Simulation summary

Q: What does r2SCAN give for cubic Os3Mo (Pm-3m, no. 221)?
A: The shear modulus G is 225 GPa and the Young's modulus (Y) is 565 GPa.

Task: estimate the r2SCAN result for tetragonal CeSiO4 (I41/amd, no. 141).
Answer: shear modulus G 61.7 GPa, Young's modulus (Y) 165 GPa, Poisson ratio (ν) 0.34, crystal density 5.06 g/cc, modulus of hydrostatic compression 163 GPa and universal anisotropic index 2.5
Experimentally, it has a bulk modulus of 171 GPa (zircon, powder, 300 K, high-pressure synchrotron XRD).

Q: What does r2SCAN+rVV10 give for tetragonal TlLiS2 (I-42d, no. 122)?
A: The shear modulus G is 15 GPa and the Young's modulus (Y) is 39 GPa.

Q: What does r2SCAN give for Heusler Zn2MgY?
A: The shear modulus G is 42.3 GPa, the Young's modulus (Y) is 105 GPa, the Poisson ratio (ν) is 0.24, the crystal density is 5.18 g/cc, the modulus of hydrostatic compression is 65.8 GPa and the universal anisotropic index is 0.47.

Task: estimate the r2SCAN result for orthorhombic Ir2CaB2 (Fddd, no. 70).
Answer: shear modulus G 64.6 GPa, Young's modulus (Y) 174 GPa, Poisson ratio (ν) 0.35, crystal density 10.1 g/cc, modulus of hydrostatic compression 187 GPa and universal anisotropic index 1.6

Task: estimate the r2SCAN result for B2 Mg0.5Hg0.5.
Answer: shear modulus G 12.7 GPa, Young's modulus (Y) 35.4 GPa, Poisson ratio (ν) 0.40, crystal density 9.09 g/cc, modulus of hydrostatic compression 56.3 GPa and universal anisotropic index 5.4

Q: What does r2SCAN give for orthorhombic AlTa3N (Cmcm, no. 63)?
A: The shear modulus G is 105 GPa, the Young's modulus (Y) is 274 GPa, the Poisson ratio (ν) is 0.30, the crystal density is 13.4 g/cc, the modulus of hydrostatic compression is 232 GPa and the universal anisotropic index is 0.78.

Q: What does r2SCAN give for rhombohedral ScTmS3 (R3c, no. 161)?
A: The shear modulus G is 35 GPa and the Young's modulus (Y) is 92 GPa.

Task: estimate the r2SCAN+rVV10 result for monoclinic C3H6BiN9O (P21/c, no. 14).
Answer: shear modulus G 9.9 GPa, Young's modulus (Y) 25.5 GPa, Poisson ratio (ν) 0.29, crystal density 2.92 g/cc, modulus of hydrostatic compression 20.3 GPa and universal anisotropic index 0.82

Task: estimate the r2SCAN result for TiV4C5 (R-3m).
Answer: shear modulus G 226 GPa and Young's modulus (Y) 545 GPa

Q: What does r2SCAN give for monoclinic GaGdGe2O7 (P21/c, no. 14)?
A: The shear modulus G is 61.1 GPa, the Young's modulus (Y) is 160 GPa, the Poisson ratio (ν) is 0.31, the crystal density is 6.02 g/cc, the modulus of hydrostatic compression is 138 GPa and the universal anisotropic index is 0.75.

Task: estimate the r2SCAN+U result for melilite-type CoBa2Si2O7.
Answer: shear modulus G 40.3 GPa, Young's modulus (Y) 106 GPa, Poisson ratio (ν) 0.31, crystal density 4.53 g/cc, modulus of hydrostatic compression 92.5 GPa and universal anisotropic index 0.06